DFT results

Within DFT-HSE06, NaMnP$_{2}$O$_{7}$ (P2$_{1}$) is found to have a computed least direct gap of 3.23 eV.
Within r²SCAN+rVV10, BaCaNi (C2/m) is found to have a nearest neighbours (Ni–Ni) of 2.36 Å, a nearest neighbours (Ca–Ni) of 2.93 Å and a nearest neighbours (Ba–Ni) of 3.06 Å.
Within r²SCAN+rVV10, CeHIBr (P-3m1) is found to have a net moment of 0.25 μB/atom.
Within r²SCAN+rVV10 with HSE06 band edges, Te vacancy in Mg3ZnTe4 (P-43m) (in the growth that favours it most) is found to have a formation energy with Fermi level in mid gap of 2.74 eV.
Within DFT-HSE06, half-Heusler LiMgAs is found to have a computed band gap of 1.94 eV.
Within r²SCAN+rVV10 with HSE06 band edges, O on the I site in RbI$_{3}$ (Pnma) (Wyckoff site 4c, atomic coordinates 0.34, 0.25, 0.35) is found to have a zero phonon line (electron capture at charge 0) of 1.48 eV, a relaxation energy (electron capture at charge 0) of 0.39 eV, a mean phonon energy (electron capture at charge 0) of 11 meV, a lower bound on the Huang Rhys factor (electron capture at charge 0) of 36.4, a classical barrier to nonradiative capture (electron capture at charge 0) of 0.76 eV and an emission peak if radiative (electron capture at charge 0) of 1.09 eV.
VCoRhGa (F-43m) was studied in DFT-r2SCAN, where its Curie temperature equals 211 K, its mean field temperature equals 248 K and its magnon bandwidth equals 518 meV.
Within DFT-r2SCAN, Mo2Cr (P-3m1) is found to have a volume of 14.8 Å³/atom.
Within DFT-r2SCAN, Y$_{2}$Pt$_{4}$CuSi$_{3}$ (P-4m2) is found to have a field gradient Vzz (Y) of 2.26 ×10²¹ V/m², a field gradient's asymmetry (Y) of 0.50, a field gradient Vzz (Cu) of 2.25 ×10²¹ V/m², a field gradient's asymmetry (Cu) of 0.00, a quadrupole coupling size (Cu) of 12.0 MHz and a highest NQR line (Cu) of 5.98 MHz.
N on the S site in RbSbS$_{2}$ (P-1) (lattice site 2i, frac. coords [0.29, 0.38, 0.62]) was studied in r²SCAN+rVV10 with HSE06 band edges, where its transition level above valence band (0/-1) equals 0.99 eV and its transition level below conduction band (0/-1) equals 1.70 eV.
Within revTPSS, LiGaTe$_{2}$ (P3m1) (remark: doubtful) is found to have a density of states within about 0.2 eV of the Fermi level of 0.300 states/eV per atom.
ThRhSn (P-62m) was studied in anisotropic Eliashberg theory in r²SCAN, where its superconducting temperature by anisotropic Eliashberg theory in r2SCAN equals 0.0 K.
Within r²SCAN+rVV10, WMo$_{2}$Te$_{2}$Se$_{2}$S$_{2}$ (P3m1) is found to have a field gradient Vzz (W) of -20.0 ×10²¹ V/m² and a field gradient's asymmetry (W) of 0.00.
Ti5S2 (C2/c) was studied in DFT-r2SCAN, where its states at the Fermi level equals 0.78 per eV per atom.
Li on the Zn site in ordered ZnGeAs$_{0.5}$P$_{1.5}$ (C2) was studied in r²SCAN with HSE06 band edges, where its transition level above valence band (0/-1) equals 0.02 eV and its transition level below conduction band (0/-1) equals 1.77 eV.
CuNb$_{2}$Sb$_{3}$ (P-4m2) was studied in HSE12+SOC, where its density of states within about 0.2 eV of the Fermi level equals 0.389 states/eV per atom.
Zn$_{2}$Ni$_{3}$O$_{8}$ (C2/m) was studied in r²SCAN+U, where its mean on site force constant (Zn) equals 146 N/m, its mean on site force constant (Ni) equals 592 N/m and its mean on site force constant (O) equals 259 N/m.
InVO$_{2}$(SeO$_{3}$)$_{2}$ (Pm) was studied in DFT-r2SCAN, where its energy above hull equals 0.0 meV/atom, its cohesive energy equals 4.42 eV/atom and its density equals 4.45 g/cm³. In experiments on InVO2(SeO3)2 (Pm), the density is 4.498 g/cm³ (calculated from cell, X-ray diffraction).
Ca$_{5}$PdAu$_{2}$ (Pbam) was studied in DFT-r2SCAN, where its width of hyperbolic range equals 0.00 eV and its mean interband ε2 from 800 to 2500 nm equals 35.
Ca2Ga3Al2 (C2/m) was studied in DFT-r2SCAN, where its elastic constant (C11) equals 90.0 GPa, its elastic constant (C12) equals 39.2 GPa, its elastic constant (C13) equals 27.2 GPa, its elastic constant (C22) equals 111 GPa, its elastic constant (C23) equals 28.4 GPa and its elastic constant (C33) equals 103 GPa.
Sc$_{5}$Zr$_{3}$N$_{8}$ (R-3m) was studied in DFT-r2SCAN, where its phonon-limited resistivity at 300 K along the best direction in r2SCAN, with any correction for spin-orbit coupling equals 11.73 μΩ cm.
BaYCuTe$_{3}$ (Cmcm) (at a temperature of 600 K) was studied in r²SCAN+rVV10, where its median speed (heat carriers along the worst direction) equals 1.6 km/s and its median lifetime (heat carriers along the worst direction) equals 10 ps.
The (110) facet of TaV$_{2}$Mn$_{3}$ (P4/mmm) (8.2 Å slab) was studied in MACE-MPA-0 (machine-learned potential), where its surface energy equals 2.42 J/m2.
Within HSE06+D3, InSb is found to have an energy of formation of -0.12 eV/atom. Measurements on it find a formation enthalpy of -30.5 kJ/mol, or -0.158 eV/atom.
Al on the Si site in BaSi$_{2}$O$_{2}$N$_{2}$ (Pbcn) was studied in r²SCAN with HSE06 band edges (remark: further charges may be stable), where its zero phonon line (electron capture at charge 0) equals 3.36 eV, its relaxation energy (electron capture at charge 0) equals 1.21 eV, its mean phonon energy (electron capture at charge 0) equals 78 meV, its lower bound on the Huang Rhys factor (electron capture at charge 0) equals 15.6, its classical barrier to nonradiative capture (electron capture at charge 0) equals 0.95 eV and its emission peak if radiative (electron capture at charge 0) equals 2.15 eV.
Within DFT-HSE06, Fr$_{2}$O (R-3m) is found to have a computed least direct gap of 2.30 eV, a computed band gap with spin-orbit coupling of 1.59 eV and a computed least direct gap with spin-orbit coupling of 2.23 eV.
GeHfO$_{3}$ (P2$_{1}$/m) was studied in DFT-r2SCAN, where its lowest optical phonon at the zone centre (negative if imaginary) equals 57.51 cm⁻¹.
Ti on the In site in a-In$_{2}$O$_{3}$ (mean of the individual site values) was studied in DFT-HSE06 (remark: this method failed its lab check; a learned potential made the glass; only 1 of 6 sites gave a value), where its transition level above valence band (+1/0) equals 3.05 eV and its transition level below conduction band (+1/0) equals -0.96 eV.
KCa(CO$_{3}$)F (P-6m2) was studied in DFT-r2SCAN, where its quadrupole coupling size (O) equals 6.69 MHz, its highest NQR line (O) equals 1.80 MHz, its field gradient Vzz (F) equals 0.79 ×10²¹ V/m² and its field gradient's asymmetry (F) equals 0.00.
NbPtGe (Pnma) was studied in PBEsol+DMFT at 600 K with a fixed double counting, paramagnetic, where its paramagnet's gap by DMFT equals 0.0 eV, its mass enhancement by DMFT equals 1.11, its electronic heat capacity coefficient γ by DMFT, per formula unit equals 4.7 mJ/(mol K²), its instantaneous local moment by DMFT equals 1.757 μB and its lasting local moment by DMFT equals 0.17 μB. As measured, NbPtGe (Pnma) has a band gap of 0 eV (metallic, no gap).
Within r²SCAN with HSE06 band edges, interstitial H in GaAl4P5 (Imm2) (in the growth that favours it most) is found to have a formation energy with Fermi level in mid gap of 2.02 eV.
Within r²SCAN+rVV10, TiVSe$_{2}$I$_{2}$ (Imm2) is found to have a field gradient Vzz (Ti) of 2.91 ×10²¹ V/m², a field gradient's asymmetry (Ti) of 0.54, a quadrupole coupling size (Ti) of 17.4 MHz, a highest NQR line (Ti) of 3.62 MHz, a field gradient Vzz (V) of 3.00 ×10²¹ V/m² and a field gradient's asymmetry (V) of 0.94.